DFT results

| compound | symmetry | system | expt. | functional | remark | result |
|---|---|---|---|---|---|---|
| CuFe2IO6 | R3 | - | - | DFT (r2SCAN) | not the ground state | net moment 1.0 μB per atom |
| tetragonal InPt5Zn4 | #123 | - | - | DFT (r2SCAN) | - | interband ε2 (3 eV) 12; interband ε2 (5 eV) 6.8 |
| α-N4Si3 | - | temperature: 300, grain: 1 | thermal conductivity 59 W/(m K) (300 K) | Boltzmann equation in r2SCAN | - | mean lattice thermal conductivity at 300 K by the Boltzmann equation in r2SCAN 154.26 W/(m K); lattice thermal conductivity in its worst direction at 300 K by the Boltzmann equation in r2SCAN 139.74 W/(m K); ratio of the best direction's lattice thermal conductivity to the worst's at 300 K by the Boltzmann equation in r2SCAN 1.31; mean width of the phonons, as a share of their frequency, at 300 K by the Boltzmann equation in r2SCAN 0.17 %; share of the lattice thermal conductivity that is tunnelling between modes at 300 K by the Boltzmann equation in r2SCAN 0.37 %; mean lattice thermal conductivity in grains of 1 nm at 300 K by the Boltzmann equation in r2SCAN 2.09 W/(m K) |
| BaMg2Sn2 | P4/nmm | - | - | DFT (r2SCAN) | - | interband ε2 (0.5 eV) 16; interband ε2 (0.75 eV) 7.1; interband ε2 (1 eV) 5.6; interband ε2 (1.25 eV) 6.7; interband ε2 (1.5 eV) 9.5; interband ε2 (2 eV) 15 |
| monoclinic CeP4PaSr2 | #10 | - | - | r2SCAN+rVV10 | - | volume 26 Å³ per atom |
| corundum-type Mg4O9Ta2 | - | - | - | DFT (r2SCAN) | - | mean electron mass 1.40 electron masses |
| tetragonal Ba2Se4Tc | #139 | biaxially strained by +1.2% in the (100) plane | - | PET-OMAD-S (machine-learned potential) | - | energy relative to the unstrained cell 2.439 meV/atom; mean in-plane stress, positive in tension 1.145 GPa |
| rhombohedral C2CaN2O2 | #161 | temperature: 300 K | - | DFT (r2SCAN) | - | lattice thermal conductivity within one 100 nm grain (a) 0.91 W/(m K); lattice thermal conductivity within one 100 nm grain (b) 0.91 W/(m K); lattice thermal conductivity within one 100 nm grain (c) 0.79 W/(m K) |
| cubic IrSb | #225 | - | - | DFT (PBEsol) | - | bulk modulus 167 GPa |
| tetragonal Bi4F13Tl | #82 | - | - | hybrid DFT (HSE06) | - | calculated least direct gap 5.59 eV; calculated band gap with spin-orbit coupling 4.69 eV; calculated least direct gap with spin-orbit coupling 4.76 eV |
| Ca2FeTa2O8 | C2/c | - | - | r2SCAN+U | - | magnetisation 0.29 T |
| orthorhombic Hf2MgO5 | #63 | Vac_Hf | - | r2SCAN with HSE06 band edges | - | transition level above valence band (+2/+1) 0.88 eV; transition level below conduction band (+2/+1) 5.58 eV; transition level above valence band (+1/0) 1.29 eV; transition level below conduction band (+1/0) 5.17 eV; transition level above valence band (0/-1) 1.54 eV; transition level below conduction band (0/-1) 4.91 eV |